## potassium thorium vanadium oxide KTh2V3O12 in C2/c
r²SCAN results
maximum zone-center phonon frequency without the nonanalytic correction: 945 cm⁻¹
differential Raman cross-section per unit volume of the most intense peak between 120 and 400 cm⁻¹: 96.1 10⁻⁹ per cm and steradian
total Raman scattering efficiency in the 120–400 cm⁻¹ range (excluding LO modes): 574.2 10⁻⁹ per cm and steradian
Raman area ratio A_peak/A_total (strongest peak within 120–400 cm⁻¹ over full spectrum): 7 %

## lithium radium fluoride LiRaF3 in R-3m
r2SCAN+rVV10 results
maximum zone-center phonon frequency without the nonanalytic correction: 539 cm⁻¹
position of the strongest IR band: 416 cm⁻¹
strength of the most intense infrared absorption line normalised to the summed strength of all lines: 33 %
maximum IR mode intensity: 457 km/mol per formula unit
total IR intensity per unit volume: 20.63 km/mol per Å³

## BaN2 (barium diazenide) in C2/c
r²SCAN results
maximum zone-center phonon frequency without the nonanalytic correction: 1609 cm⁻¹
lowest optic-mode frequency ω_opt,min: 88 cm⁻¹
rms vibrational wavenumber: 562 cm⁻¹

## cesium calcium bromide Cs2CaBr4 in I4/mmm
r2SCAN+rVV10 results
maximum zone-center phonon frequency without the nonanalytic correction: 237 cm⁻¹
Raman shift of the strongest line from 120 to 400 cm⁻¹: 124 cm⁻¹
differential Raman cross-section per unit volume of the most intense peak between 120 and 400 cm⁻¹: 24.7 10⁻⁹ per cm and steradian
total Raman scattering efficiency in the 120–400 cm⁻¹ range (excluding LO modes): 24.7 10⁻⁹ per cm and steradian
Raman area ratio A_peak/A_total (strongest peak within 120–400 cm⁻¹ over full spectrum): 70 %

## Ba3(BO3)(PO4) in P6_3mc
r²SCAN results
maximum zone-center phonon frequency without the nonanalytic correction: 1196 cm⁻¹
Raman shift of the strongest line from 120 to 400 cm⁻¹: 177 cm⁻¹
differential Raman cross-section per unit volume of the most intense peak between 120 and 400 cm⁻¹: 31.1 10⁻⁹ per cm and steradian
total Raman scattering efficiency in the 120–400 cm⁻¹ range (excluding LO modes): 54.5 10⁻⁹ per cm and steradian
Raman area ratio A_peak/A_total (strongest peak within 120–400 cm⁻¹ over full spectrum): 24 %

## RbGeCl3 in P21/m
r2SCAN+rVV10 results
maximum zone-center phonon frequency without the nonanalytic correction: 327 cm⁻¹
Raman shift of the strongest line from 120 to 400 cm⁻¹: 251 cm⁻¹
differential Raman cross-section per unit volume of the most intense peak between 120 and 400 cm⁻¹: 399.5 10⁻⁹ per cm and steradian
total Raman scattering efficiency in the 120–400 cm⁻¹ range (excluding LO modes): 814.1 10⁻⁹ per cm and steradian
Raman area ratio A_peak/A_total (strongest peak within 120–400 cm⁻¹ over full spectrum): 45 %

## lanthanum silver silicide LaAg2Si2 in I4/mmm
r²SCAN results
maximum zone-center phonon frequency without the nonanalytic correction: 422 cm⁻¹
lowest optic-mode frequency ω_opt,min: 94 cm⁻¹
vibrational frequency of lanthanum moving in phase with its own copies: 101 cm⁻¹

## 3R-copper indium oxide
r²SCAN results
maximum zone-center phonon frequency without the nonanalytic correction: 671 cm⁻¹
strongest Raman mode frequency: 671 cm⁻¹
differential Raman cross-section per unit volume of the most intense peak above 50 cm⁻¹: 87.8 10⁻⁹ per cm and steradian
combined scattering efficiency of all Raman peaks above 50 cm⁻¹ (longitudinal optical phonons omitted): 104.6 10⁻⁹ per cm and steradian
area fraction of the most intense Raman band among all bands above 50 cm⁻¹ (excluding longitudinal modes): 84 %
experimental value: highest zone-centre phonon = 678 cm⁻¹ (3-layer polytype, powder, Raman)